Crystal; Symmetry; System; experimental value; Method; Remark; Result
MgPuS₂; P3̄m1; -; -; r2SCAN meta-GGA; -; "plutonium 6d density of states at the Fermi energy per eV per plutonium atom 0.017; plutonium 5f density of states at the Fermi energy per eV per plutonium atom 0.36; sulfur 3p density of states at the Fermi energy per eV per sulfur atom 0.009"
Mg₃PdPt₁₂; P4/mmm; -; -; r2SCAN meta-GGA; -; bulk modulus B 217 GPa
Ta2VO6; Pbcn; -; -; r²SCAN+U; -; "rigidity modulus 77 GPa; Young's modulus 200 GPa"
delafossite CuRhO₂; -; free holes; -; HSE06+SOC; -; "maximum power factor divided by relaxation time at 300 K 28 ×10¹⁰ W/(m K² s); maximum power factor divided by relaxation time at 600 K 54 ×10¹⁰ W/(m K² s); maximum power factor divided by relaxation time at 900 K 73 ×10¹⁰ W/(m K² s)"
Y3RhPt2ZnSn2; Amm2; -; -; r2SCAN meta-GGA; -; "electric field gradient V_zz at Rh 6.29 ×10²¹ V/m²; η_Q(Rh) 0.55; electric field gradient V_zz at Zn 0.50 ×10²¹ V/m²; modulus of the zinc nuclear quadrupole coupling e²Qq/h 1.46 MHz; highest pure quadrupole resonance frequency of zinc 0.438 MHz"
Fm-3m Au(100) on P21/c Pb2O3(10-1); -; -; -; r²SCAN+rVV10; this method failed a lab check: work of separation; work of separation per unit area 1.15 J/m^2
Ca2CuO3; Immm; -1% biaxial strain in the (100) plane; "Ca2CuO3 (Immm): a = 3.259, b = 3.779, c = 12.239 Å (diffraction, on the paper's own axes); unstrained Ca2CuO3 (Immm): density 4.28 g/cm³ (single crystal, directly measured density)"; r2SCAN meta-GGA; -; "unit-cell parameter a 3.264 Å; b 3.747 Å; unit-cell parameter c 11.98 Å; density 4.347 g/cc; ⟨d_NN⟩ 2.026 Å; shortest bond length from Ca to its first coordination sphere 2.277 Å"
Ga₄SiSb₂Te; I4̄2m; (110) surface plane; -; r²SCAN+rVV10; -; γ_surf 0.74 J/m^2
BaCu₂Se₂(100)/tetragonal barium titanate (110) heterostructure; -; -; -; r²SCAN+rVV10 with HSE06 band edges; -; "ΔE_v (film relative to the substrate) 3.09 eV; ΔE_c (film relative to the substrate) 1.50 eV"
Tl2MnPa2S6; C2/m; -; -; r²SCAN+rVV10 shifted to the HSE06 gap; -; "static refractive index n(0) 2.47; electronic contribution to the dielectric constant 6.08; index of refraction n for 589 nm light 2.67; zero-frequency electronic birefringence Δn(0) 0.085; birefringence value (Δn) at λ = 589 nm 0.373; direct absorption onset at α = 1 μm⁻¹ 1.79 eV"
chalcopyrite CuBS₂; -; antisite boron on the sulfur sublattice (B_S); -; DD-RSH-CAM; further charges may be stable; "(0/-1) acceptor level above the valence band 1.33 eV; (0/-1) acceptor level below the conduction band 1.79 eV; (-1/-3) transition level above the valence band 2.76 eV; (-1/-3) transition level below the conduction band 0.36 eV"
Cs₂I₄O₁₁; P2₁/c; calcium atom occupying a cesium lattice site (Ca_Cs), site 4e at 0.12 0.25 0.06, in equilibrium with the phases into which the crystal would decompose; -; r²SCAN with HSE06 band edges; -; formation energy (E_F = E_g/2) 2.39 eV
Y₃Ag₄Al₂; C2/m; -; -; r2SCAN meta-GGA; -; "stiffness coefficient c44 36.4 GPa; stiffness coefficient c55 33.7 GPa; stiffness coefficient c66 34.9 GPa; stiffness coefficient c15 -11.1 GPa; stiffness coefficient c25 -8.2 GPa; stiffness coefficient c35 -15.5 GPa"
LuTiSi; P4/nmm; (101) surface plane, terminated by a half-occupied layer of Si, with Ti beneath; -; r2SCAN meta-GGA; -; direction-averaged surface stress (tensile positive) 1.0 N/m
Li₄InF₇; P1̄; -; -; the RPA on formation and cohesion (on r²SCAN's orbitals); from fcc In; ΔE_f^RPA -2.919 eV/atom
La3AsO6; R-3; -; -; SCAN+rVV10; -; formation energy -3.10 eV/atom
MnFe₃Sn₂(PO₄)₆; R3; -; -; r²SCAN+U shifted to the HSE06 gap; -; "refractive index perpendicular to the c axis at 589 nm 1.97; n_c(589 nm) 1.90"
Tl₂CuAsO₄; P2₁; -; -; r2SCAN meta-GGA; -; "main Raman peak position 793 1/cm; area % of the strongest Raman peak 11; Raman efficiency dS/dΩ of the most intense line 190 ×10⁻⁹ per cm per sr; total Raman scattering efficiency 1700 ×10⁻⁹ per cm per sr; average electronic dielectric constant 4.77"
K₃SmSb₂; Ia3̄; -; -; r²SCAN+rVV10; 4f levels left out; computed electronic band gap 1.71 eV
barium zirconium oxide; R3̄; neutral vacancy on the oxygen sublattice (V_O), O-rich; -; r2SCAN meta-GGA; -; defect formation enthalpy ΔH_f 6.57 eV
Rb₂NaAsO₄; P2₁/m; -; -; HSE06 hybrid DFT; -; "computed direct gap E_g^dir 5.48 eV; computed band gap including spin-orbit coupling 5.46 eV"
RhNb₃Se₆; P6₃22; -; -; r2SCAN meta-GGA; -; mean atomic volume 19.9 A^3/atom
IrPd₃Ge₄; Pm; -; -; r2SCAN meta-GGA; -; "ε″ (interband, 3 eV) 16; ε″ (interband, 5 eV) 10"
Pbcn FeAl3Si2(001) on P4/mmm BaNb4O6(001); -; -; -; r²SCAN+rVV10; -; "work of separation per unit area 2.27 J/m^2; shortest interatomic distance across the interface 1.77 Å; ΔΦ (film relative to the substrate) 3.57 eV"
ordered Hg₀.₁₂₅Cd₀.₈₇₅In₂Br₄; C2/m; -; -; HSEsol; -; computed electronic band gap 2.37 eV
bismuth zinc titanate; Amm2; -; -; r2SCAN meta-GGA; -; "b-axis hole effective mass 2.9 m₀; a-axis hole mass m_h,a 3.2 m₀; hole effective mass along [001] 8.7 m₀"
HfAgZn; P4/nmm; -; -; r2SCAN meta-GGA; -; bulk modulus B 112 GPa
Li₃As₁₁; Cm; -; -; r2SCAN meta-GGA; -; mean atomic volume 24.9 A^3/atom
TiPtSi; Pnma; -; -; r2SCAN meta-GGA; -; "stiffness coefficient c44 108 GPa; stiffness coefficient c55 114 GPa; stiffness coefficient c66 118 GPa"
Nb2CSTe; P3m1; -; -; r²SCAN+D3(BJ); -; "unit-cell parameter a 3.331 Å; unit-cell parameter c 9.125 Å; density 6.769 g/cc; ⟨d_NN⟩ 2.406 Å"
Nb₃B₂; P4/mbm; -; -; r²SCAN+SOC; The undoped crystal's own electrons and holes change the coefficient by 10 μV/K or more up to 10²¹ per cm³ at 300 K, up to 10²¹ at 600 K and up to 10²¹ at 900 K, and the second set's often at heavier doping and lower temperature too. Those values hang on the overlap, and on giving electrons and holes the same relaxation time. r2SCAN can close a real gap; "thermopower S (undoped, a direction, 300 K) 2 μV K⁻¹; thermopower S (undoped, a direction, 600 K) 5 μV K⁻¹; thermopower S (undoped, a direction, 900 K) 8 μV K⁻¹; c-axis Seebeck coefficient α_c (undoped, T = 300 K) 9 μV K⁻¹; c-axis Seebeck coefficient α_c (undoped, T = 600 K) 13 μV K⁻¹; c-axis Seebeck coefficient α_c (undoped, T = 900 K) 14 μV K⁻¹"
Mg₂GeSe₄; Pnma; -; -; rev-vdW-DF2; -; formation energy -0.85 eV/atom